* hexagonal NaNbS2 (sodium niobium sulfide) (space group P6_3/mmc, #194), holes: HSE06+SOC S at carrier concentration 1e+18 cm⁻³ and T = 300 K 429 μV K⁻¹, S at carrier concentration 1e+19 cm⁻³ and T = 300 K 236 μV K⁻¹, S at carrier concentration 1e+21 cm⁻³ and T = 300 K 44 μV K⁻¹
* rhombohedral La2MgNiO6 (lanthanum magnesium nickel oxide) (space group R-3, #148), point defect N(O): HSE06 (+/2+) defect level above the top of the valence band 1.27 eV, (+/2+) defect level below the bottom of the conduction band 1.40 eV, (0/+) defect level above the top of the valence band 1.61 eV, (0/+) defect level below the bottom of the conduction band 1.07 eV, (−/0) defect level above the top of the valence band 1.92 eV, (−/0) defect level below the bottom of the conduction band 0.76 eV
* orthorhombic Ba-Mg-Au compound Ba2MgAu2 (space group Ibam, #72): r2SCAN bare plasma frequency ω_pl 2.06 eV, square root of the mean-square Fermi velocity 3.26 ×10⁵ m/s, ρ_0 × λ 41.4 ×10⁻¹⁶ Ω m², minimum unscreened plasma frequency 1.86 eV, ω_p,max 2.19 eV, best-axis ρλ 37.5 ×10⁻¹⁶ Ω m²
* monoclinic Cu2MgSiSeS3 (space group Cm, #8), (001) surface plane, top layer half a plane of Cu, then 2 S, from the bulk band edges: r2SCAN surface EA 3.03 eV
* tetragonal Co-Ni-Cu compound CoNi2Cu (space group P4/mmm, #123), (110) surface plane, 5.2-Å-thick slab: LDA net magnetization 0.75 μB per atom
* cubic Li13P4N10Cl3 (space group Fm-3m, #225): r2SCAN atomic volume 11.1 Å3/atom; vs experiment: volume 11.27 Å³/atom (298 K, diffraction)
* tetragonal Lu-Mo compound LuMo5 (space group P4/mmm, #123), +1% uniaxial deformation along [100], cell otherwise fixed: HSE06 lowest optical-branch frequency at the BZ center (negative for an imaginary mode) 55.24 1/cm
* Ta4AlC3 (space group P63/mmc), (10-10) surface: r2SCAN E_surf 2.17 J/m²
* tetragonal Ni-Pt-Al compound Ni3Pt4Al (space group I4/mmm, #139): r2SCAN magnetic moment at the Pt site 0.24 μB
* monoclinic Sc-Mn-Ir compound Sc2Mn3Ir (space group C2/m, #12): r2SCAN NN Mn–Mn separation 2.52 Å, nearest-neighbour Mn–Ir distance 2.62 Å, nearest-neighbour Sc–Ir distance 2.98 Å
* La3Ag4Al2 (space group C2/m): r2SCAN density of states at the Fermi level 0.82 per eV per atom
* rhombohedral V-Mo-Cr compound V2MoCr (space group R-3m, #166): r2SCAN per-atom electron population of the occupied V(3d) states 3.9, occupied V 3d band centre relative to E_F -1.78 eV, per-atom electron population of the occupied Mo(4d) states 5.5, occupied Mo 4d band centre relative to E_F -2.36 eV, per-atom electron population of the occupied Cr(3d) states 5.1, occupied Cr 3d band centre relative to E_F -1.81 eV